compound, source, conventional cell volume
"Li2LaTa2O7 (I4/mmm, Z = 2, diffraction)", measured, "294.1 Å³, or 12.25 Å³ per atom"
"LaOF (R-3m, hexagonal axes, Z = 6)", measured, "288.5 Å³, or 16.03 Å³ per atom"
"ReTeS (F-43m, Z = 16, 296 K, diffraction)", measured, "1013 Å³, or 21.11 Å³ per atom"
"UPd2Ge2 (ThCr2Si2 type, I4/mmm, 10 atoms per cell)", measured, "180.5 Å³, or 18.05 Å³ per atom"
"NbAs (I41md, Z = 4, diffraction)", measured, "139.2 Å³, or 17.39 Å³ per atom"
"H6C4N6O (Cc, Z = 4, 296 K, diffraction)", measured, "665.8 Å³, or 9.79 Å³ per atom"
"PrMnO3 (orthorhombic perovskite, Pnma, Z = 4, ceramic, 300 K, Pnma setting, powder X-ray diffraction)", measured, "239.4 Å³, or 11.97 Å³ per atom"
"Sn (white tin, I41/amd, 4 atoms per cell, 298 K)", measured, "107.4 Å³, or 26.84 Å³ per atom"
"Rb2Sb4S7 (P21/c, Z = 2, diffraction)", measured, "738.1 Å³, or 28.39 Å³ per atom"
"C9H7ClN2 (P-1, Z = 2, 200 K, diffraction)", measured, "403 Å³, or 10.61 Å³ per atom"
"ThSi2 (P6/mmm, 3 atoms per cell, diffraction)", measured, "58.04 Å³, or 19.35 Å³ per atom"
"ZnH6C4SN (Cmc21, Z = 8, 293 K, diffraction)", measured, "1018 Å³, or 9.79 Å³ per atom"